monoclinic LaSrBr5 (space group No. 11)
functional: r²SCAN
E_g (r2SCAN, no SOC): 3.20 eV

orthorhombic PdCdCsF5 (space group No. 74)
functional: r²SCAN
E_g (r2SCAN, no SOC): 1.25 eV

monoclinic CeH2Cl6 (space group No. 15)
functional: r²SCAN
E_g (r2SCAN, no SOC): 1.52 eV

TlPb2LaS4 (space group P2/m)
functional: r²SCAN
E_g (r2SCAN, no SOC): 0.96 eV

trigonal PbBAsO5 (space group No. 144)
functional: r²SCAN
E_g (r2SCAN, no SOC): 4.29 eV

monoclinic palladium selenite (space group No. 12)
functional: r²SCAN
E_g (r2SCAN, no SOC): 0.74 eV
measured: PdSeO3 (P21/m): optical gap 2.71 eV (nanostructure, 2 layers, UV-vis absorption)

monoclinic FrSbCl4 (space group No. 12)
functional: r²SCAN
E_g (r2SCAN, no SOC): 3.82 eV

trigonal ZrMgCl6 (space group No. 163)
functional: r²SCAN
E_g (r2SCAN, no SOC): 3.99 eV

monoclinic InNaCl2F2 (space group No. 13)
functional: r²SCAN
E_g (r2SCAN, no SOC): 4.14 eV

rhombohedral perovskite cesium germanium bromide
functional: r²SCAN
E_g (r2SCAN, no SOC): 1.22 eV

monoclinic Ca2OBrF (space group No. 12)
functional: r²SCAN
E_g (r2SCAN, no SOC): 4.34 eV

orthorhombic SbO5P (space group No. 70)
functional: r²SCAN
E_g (r2SCAN, no SOC): 3.35 eV

C11H7BF9N3 (space group P21)
functional: r²SCAN
E_g (r2SCAN, no SOC): 4.15 eV

C18H8Cl4O2 (space group C2/c)
functional: r²SCAN
E_g (r2SCAN, no SOC): 2.58 eV

C4N5S3Cl3 (space group P21/m)
functional: r²SCAN
E_g (r2SCAN, no SOC): 1.65 eV

monoclinic VAg3Cl2F6 (space group No. 12)
functional: r²SCAN
E_g (r2SCAN, no SOC): 0.60 eV

monoclinic LuSrLiS3 (space group No. 12)
functional: r²SCAN
E_g (r2SCAN, no SOC): 2.10 eV

triclinic C7H15ClN2O4 (space group No. 1)
functional: r²SCAN
E_g (r2SCAN, no SOC): 5.32 eV

Sc2CrH6 (space group Fm-3m)
functional: r²SCAN
E_g (r2SCAN, no SOC): 0.75 eV

Li2YScS4 (space group P2/m)
functional: r²SCAN
E_g (r2SCAN, no SOC): 2.06 eV

monoclinic TaCsSBr4 (space group No. 5)
functional: r²SCAN
E_g (r2SCAN, no SOC): 2.38 eV

orthorhombic Cu2TlBr3 (space group No. 63)
functional: r²SCAN
E_g (r2SCAN, no SOC): 2.13 eV

LiPaN2 (space group I41/amd)
functional: r²SCAN
E_g (r2SCAN, no SOC): 1.98 eV

Rb3AlH6 (space group Fm-3m)
functional: r²SCAN
E_g (r2SCAN, no SOC): 3.30 eV

orthorhombic SnRhCuS4 (space group No. 74)
functional: r²SCAN
E_g (r2SCAN, no SOC): 0.85 eV

triclinic C15H10ClFO2S (space group No. 2)
functional: r²SCAN
E_g (r2SCAN, no SOC): 2.72 eV

orthorhombic PdTlRbCl4 (space group No. 47)
functional: r²SCAN
E_g (r2SCAN, no SOC): 1.57 eV

1T-ZrSe2 (space group P-3m1)
functional: r²SCAN
E_g (r2SCAN, no SOC): 0.61 eV
measured: band gap 1.2 eV

tetragonal AlCd2LiTe4 (space group No. 82)
functional: r²SCAN
E_g (r2SCAN, no SOC): 2.03 eV

monoclinic LaCaB5O10 (space group No. 14)
functional: r²SCAN
E_g (r2SCAN, no SOC): 5.22 eV

BaPtS6 (space group P-1)
functional: r²SCAN
E_g (r2SCAN, no SOC): 1.61 eV

CaMg30ZnO32 (space group P4/mmm)
functional: r²SCAN
E_g (r2SCAN, no SOC): 5.22 eV